Calculated properties

DFT (r2SCAN) predicts that melilite-type MgBa₂Si₂O₇ has a D_calc of 4.24 g cm⁻³, an E_hull (compound itself excluded from the hull) of -18 meV atom⁻¹ and a cohesive energy per atom of 6.14 eV per atom. In experiments on MgBa2Si2O7 (phase not stated), the density is 4.26 g/cm³ (Eu-doped). rev-vdW-DF2 predicts that a 2D sheet of BiSbSe₃ (#160) (3-layer-thick film) has a cleavage energy of 0.37 J/m². PBEsol, from the optical spectrum predicts that Au₂Ca₂Ba₃Te₂ (#166) (wavelength: 633, thickness: 10) has a Drude plasma frequency of 1.46 eV. DFT (r2SCAN) predicts that MnFeCo4Si2 (P4/mmm) has a V/N of 10.9 Å^3/atom. DFT (r2SCAN) predicts that RhRuTc₆ (#25) has a ΔEf of -0.08 eV per atom. r²SCAN+rVV10 predicts that tetragonal Pb₂CsCl₅ has a D_calc of 5.08 g cm⁻³, an E_hull (compound itself excluded from the hull) of -20 meV atom⁻¹ and a cohesive energy per atom of 3.40 eV per atom. at 0 K, r²SCAN+rVV10 gives BaI₂ (#160) a max. clamped EO coefficient rij of 5.78 pm/V, a maximum clamped electro-optic figure of merit n³r of 35.4 pm/V and a maximum clamped electro-optic figure of merit n³r/ε (ε along the field) of 6.17 pm/V. hybrid DFT (HSE06) gives FrLaO2 (R3m) a V/N of 21.9 Å^3/atom. r²SCAN+rVV10 predicts that Cs2K2ZnP2 (R-3m) has a net magnetization of 0.00 μB/atom. DFT (r2SCAN) predicts that TiYB₄ (#191) has a D_calc of 4.90 g cm⁻³, an E_hull (compound itself excluded from the hull) of 41 meV atom⁻¹, a cohesive energy per atom of 6.43 eV per atom and a density of states at the Fermi level of 0.24 per eV per atom. DFT (PBE) gives FeY₂C₄ (#72) a V/N of 13.0 Å^3/atom. DFT (r2SCAN) gives AlZnNi₂ (#225) a D_calc of 7.47 g cm⁻³, an E_hull (compound itself excluded from the hull) of 7 meV atom⁻¹, a cohesive energy per atom of 4.05 eV per atom and a density of states at the Fermi level of 0.50 per eV per atom. rev-vdW-DF2 gives PbGeO₂ (#8) a computed min. direct gap of 1.615 eV. r²SCAN+rVV10 gives LiC₅O₄N₂H₃·H₂O (#1) a V/N of 9.1 Å^3/atom. When LiC5O4N2H3·H2O (P1) is measured, the volume is 9.52 Å³/atom (110 K, diffraction). LAK predicts that β-Si₃N₄ (#176) has a computed electronic band gap of 5.41 eV. In the lab, Si3N4 (amorphous) shows a band gap of 5.0 eV (298 K). DFT (PBE) predicts that AlMoTi₂ (#225) has a wavenumber of the lowest-lying optical phonon at the Brillouin zone centre (negative if imaginary) of 162.8 cm^-1. DFT (r2SCAN) predicts that Zr₃Sc₇Si₆ (#38) has a D_calc of 4.06 g cm⁻³, a cohesive energy per atom of 5.40 eV per atom and a density of states at the Fermi level of 0.581 per eV per atom. DFT (PBEsol) predicts that Cu₂LaSi₂ (#139) has a D_calc of 6.454 g cm⁻³, an avg. NN distance rNN of 2.551 angstrom, an a of 4.110 angstrom, a unit-cell parameter c of 9.817 angstrom and an average of the 4 shortest interatomic distances from the Cu site of 2.401 angstrom. In experiments on it, a = 4.152, c = 9.932 Å (ThCr2Si2 type, powder, 300 K, X-ray diffraction). DFT (r2SCAN) predicts that GaAlN2 (P3m1) has a computed minimum vertical gap between the valence and conduction bands of 3.40 eV. DFT (PBEsol) predicts that rock salt BiTb has a mean linear thermal expansion coefficient at room temperature (full QHA, PBEsol) of 11.6 ×10⁻⁶ K⁻¹ and a magnitude ratio of negative to positive mode contributions to the CTE at room temperature (PBEsol) of 0.0 %. In experiments on BiTb (Fm-3m), the linear thermal expansion coefficient is 9.8 10⁻⁶/K (300 K). PET-MAD-S 1.6 (machine-learned potential) gives AlRu (#187) (using the RuCu cell parameters) (remark: without LO-TO splitting) a highest optical phonon frequency at Γ of 333 cm^-1. DFT (r2SCAN) gives Rh₂MnTi (#123) (remark: the magnetic order is undecided) a net magnetization of 0.00 μB/atom. r²SCAN+rVV10 predicts that BiCs₂Br₆ (#225) has a D_calc of 4.93 g cm⁻³, an E_hull (compound itself excluded from the hull) of 30 meV atom⁻¹, a cohesive energy per atom of 2.77 eV per atom and a density of states at the Fermi level of 0.42 per eV per atom. r²SCAN+rVV10 predicts that the (310) surface of B2 AlLi has a work function of 3.55 eV.